We ran r2SCAN+rVV10 on Hf3Zr2MnSb3 (space group P63/mcm) and found that its maximum local magnetic moment is 2.58 μB, its magnetisation μ_0M is 0.10 T, its magnitude of the spin polarisation of the Fermi-level density of states is 11 % and its energetic preference for ferromagnetism over the lowest-lying alternative ordering is 30.1 meV per magnetic atom.
We ran r2SCAN+U on fluorite-type MnF2 and found that its maximum local magnetic moment is 4.40 μB, its magnetisation μ_0M is 0.00 T and its energetic preference for ferromagnetism over the lowest-lying alternative ordering is -7 meV per magnetic atom. Experiment gives MnF2 (rutile, P42/mnm) an ordered moment of 5 μB (for Mn).
When Co1 Mn1 O4 Rb2 (space group I-4) is calculated with r2SCAN meta-GGA, the maximum local magnetic moment is 2.87 μB, the magnetisation μ_0M is 0.00 T, the magnitude of the spin polarisation of the Fermi-level density of states is 100 % and the energetic preference for ferromagnetism over the lowest-lying alternative ordering is -297 meV per magnetic atom.
We ran r2SCAN meta-GGA on Ba4 Cu3 O9 Zr1 (space group Pm-3n) and found that its maximum local magnetic moment is 0.48 μB, its magnetisation μ_0M is 0.00 T and its energetic preference for ferromagnetism over the lowest-lying alternative ordering is -70 meV per magnetic atom.
We ran GGA-PBE on Mn4 P2 U1 (space group P4_2/mnm) and found that its maximum local magnetic moment is 1.38 μB, its magnetisation μ_0M is 0.00 T, its magnitude of the spin polarisation of the Fermi-level density of states is 0.0 % and its energetic preference for ferromagnetism over the lowest-lying alternative ordering is -27 meV per magnetic atom.
When Co1 Nb1 O6 Ra2 (space group I4/mmm) is calculated with r2SCAN+U, the maximum local magnetic moment is 2.93 μB, the magnetisation μ_0M is 0.00 T and the energetic preference for ferromagnetism over the lowest-lying alternative ordering is -21 meV per magnetic atom.
When Co1 O5 Si1 Sr1 (space group P-1) is calculated with r2SCAN+U, the maximum local magnetic moment is 2.24 μB, the magnetisation μ_0M is 0.13 T and the energetic preference for ferromagnetism over the lowest-lying alternative ordering is -9 meV per magnetic atom.
When UMn2C (space group P4/nmm) is calculated with r2SCAN+rVV10, the maximum local magnetic moment is 3.33 μB, the magnetisation μ_0M is 0.42 T and the magnitude of the spin polarisation of the Fermi-level density of states is 18 %.
When Y2CoCu (space group Fm-3m) is calculated with GGA-PBE, the maximum local magnetic moment is 0.59 μB, the magnetisation μ_0M is 0.04 T, the magnitude of the spin polarisation of the Fermi-level density of states is 2 % and the energetic preference for ferromagnetism over the lowest-lying alternative ordering is 14 meV per magnetic atom.
We ran r2SCAN+U on Ca1 Cr2 O4 (space group P2_1/m) and found that its maximum local magnetic moment is 2.42 μB, its magnetisation μ_0M is 0.00 T and its energetic preference for ferromagnetism over the lowest-lying alternative ordering is -43 meV per magnetic atom. Experiment gives Ca1 Cr2 O4 (Pnma) an ordered moment of 2.88 μB (for Cr, 1.5 K, neutron powder diffraction).
When AgFeS2 (space group Pmc21) is calculated with r2SCAN+rVV10, the maximum local magnetic moment is 3.36 μB, the magnetisation μ_0M is 0.00 T and the energetic preference for ferromagnetism over the lowest-lying alternative ordering is -501.2 meV per magnetic atom.
When H2 Ni1 Rh1 (space group I4_1/amd) is calculated with GGA-PBEsol (remark: the magnetic order is undecided), the maximum local magnetic moment is 0.28 μB, the magnetisation μ_0M is 0.24 T, the magnitude of the spin polarisation of the Fermi-level density of states is 41 % and the energetic preference for ferromagnetism over the lowest-lying alternative ordering is 4 meV per magnetic atom.
When Fe1 Li1 Ni1 O3 (space group Imm2) is calculated with r2SCAN+U, the maximum local magnetic moment is 3.97 μB, the magnetisation μ_0M is 0.00 T and the energetic preference for ferromagnetism over the lowest-lying alternative ordering is -104 meV per magnetic atom.
We ran GGA-PBE on NpAsTe (space group P4/nmm) and found that its maximum local magnetic moment is 3.50 μB, its magnetisation μ_0M is 0.00 T, its magnitude of the spin polarisation of the Fermi-level density of states is 0.0 % and its energetic preference for ferromagnetism over the lowest-lying alternative ordering is -3 meV per magnetic atom.
We ran r2SCAN+rVV10 on Cr1 F4 K2 S2 (space group C2/m) and found that its maximum local magnetic moment is 2.31 μB, its magnetisation μ_0M is 0.00 T and its energetic preference for ferromagnetism over the lowest-lying alternative ordering is -3 meV per magnetic atom.
When CuNiGaO4 (space group Imma) is calculated with r2SCAN meta-GGA (remark: the magnetic order is undecided), the maximum local magnetic moment is 1.54 μB, the magnetisation μ_0M is 0.00 T, the magnitude of the spin polarisation of the Fermi-level density of states is 0.0 % and the energetic preference for ferromagnetism over the lowest-lying alternative ordering is -1 meV per magnetic atom.
We ran r2SCAN meta-GGA on Cu1 Ga1 O6 Pr2 (space group P2_1/c) (remark: 4f moments left out) and found that its maximum local magnetic moment is 1.00 μB, its magnetisation μ_0M is 0.00 T and its energetic preference for ferromagnetism over the lowest-lying alternative ordering is -32 meV per magnetic atom.
When H3 Hf1 Mn1 (space group Cmcm) is calculated with r2SCAN meta-GGA, the maximum local magnetic moment is 0.78 μB, the magnetisation μ_0M is 0.00 T, the magnitude of the spin polarisation of the Fermi-level density of states is 0.0 % and the energetic preference for ferromagnetism over the lowest-lying alternative ordering is -7 meV per magnetic atom.
We ran r2SCAN meta-GGA on Au1 Cd1 Zr1 (space group P-62m) and found that its maximum local magnetic moment is 0.31 μB, its magnetisation μ_0M is 0.11 T, its magnitude of the spin polarisation of the Fermi-level density of states is 39 % and its energetic preference for ferromagnetism over the lowest-lying alternative ordering is 5 meV per magnetic atom.
When NaMn3Nb4O12 (space group Im-3) is calculated with PBE+U (remark: the magnetic order is undecided), the maximum local magnetic moment is 4.21 μB, the magnetisation μ_0M is 0.70 T, the magnitude of the spin polarisation of the Fermi-level density of states is 13 % and the energetic preference for ferromagnetism over the lowest-lying alternative ordering is 5 meV per magnetic atom.
We ran r2SCAN meta-GGA on Eu1 F3 (space group P6_3/m) and found that its maximum local magnetic moment is 5.90 μB, its magnetisation μ_0M is 1.22 T and its energetic preference for ferromagnetism over the lowest-lying alternative ordering is 0.0 meV per magnetic atom.
When Ir2 Si1 Ti3 V2 (space group P-4m2) is calculated with GGA-PBE, the maximum local magnetic moment is 1.51 μB, the magnetisation μ_0M is 0.39 T, the magnitude of the spin polarisation of the Fermi-level density of states is 79 % and the energetic preference for ferromagnetism over the lowest-lying alternative ordering is 47 meV per magnetic atom.
We ran r2SCAN+U+rVV10 on Br5 Mn4 N1 (space group P1) and found that its maximum local magnetic moment is 4.04 μB, its magnetisation μ_0M is 0.23 T and its energetic preference for ferromagnetism over the lowest-lying alternative ordering is -98 meV per magnetic atom.
When Co1 F6 Pt1 Tl2 (space group P4/mmm) is calculated with r2SCAN+U, the maximum local magnetic moment is 2.59 μB, the magnetisation μ_0M is 0.00 T and the energetic preference for ferromagnetism over the lowest-lying alternative ordering is -111 meV per magnetic atom.
We ran r2SCAN+U on Ca2 Fe7 O11 (space group C2/m) and found that its maximum local magnetic moment is 3.88 μB, its magnetisation μ_0M is 0.00 T and its energetic preference for ferromagnetism over the lowest-lying alternative ordering is -89 meV per magnetic atom.
We ran r2SCAN meta-GGA on RbEuO2 (space group R-3m) (remark: the magnetic order is undecided) and found that its maximum local magnetic moment is 6.01 μB, its magnetisation μ_0M is 0.97 T and its energetic preference for ferromagnetism over the lowest-lying alternative ordering is 0.0 meV per magnetic atom.
We ran r2SCAN meta-GGA on Ni4 Sb1 (space group C2/m) (remark: the magnetic order is undecided) and found that its maximum local magnetic moment is 0.36 μB, its magnetisation μ_0M is 0.11 T, its magnitude of the spin polarisation of the Fermi-level density of states is 35 % and its energetic preference for ferromagnetism over the lowest-lying alternative ordering is -0.1 meV per magnetic atom.
When Cd2MnOsO6 (space group P21/m) is calculated with r2SCAN meta-GGA, the maximum local magnetic moment is 3.21 μB, the magnetisation μ_0M is 0.00 T and the energetic preference for ferromagnetism over the lowest-lying alternative ordering is -85 meV per magnetic atom.
We ran r2SCAN+U+rVV10 on Cl6 Co1 Cs2 Mo1 (space group P2/c) and found that its maximum local magnetic moment is 2.71 μB, its magnetisation μ_0M is 0.00 T and its energetic preference for ferromagnetism over the lowest-lying alternative ordering is -105 meV per magnetic atom.
When Ca3 Mn3 O12 Sr2 (space group I4mm) is calculated with r2SCAN meta-GGA (remark: the magnetic order is undecided), the maximum local magnetic moment is 2.37 μB, the magnetisation μ_0M is 0.33 T and the energetic preference for ferromagnetism over the lowest-lying alternative ordering is 1 meV per magnetic atom.
We ran r2SCAN meta-GGA on Cs2 H1 Ni1 O5 P1 (space group P2_1) (remark: the magnetic order is undecided) and found that its maximum local magnetic moment is 1.64 μB, its magnetisation μ_0M is 0.13 T and its energetic preference for ferromagnetism over the lowest-lying alternative ordering is 0.0 meV per magnetic atom.
We ran GGA-PBE on Cr2 F5 (space group Fmmm) and found that its maximum local magnetic moment is 2.60 μB, its magnetisation μ_0M is 0.00 T and its energetic preference for ferromagnetism over the lowest-lying alternative ordering is -160 meV per magnetic atom. When Cr2 F5 (C2/c) is measured, the ordered moment is 2.66 μB (for Cr, 2 K, neutron powder diffraction).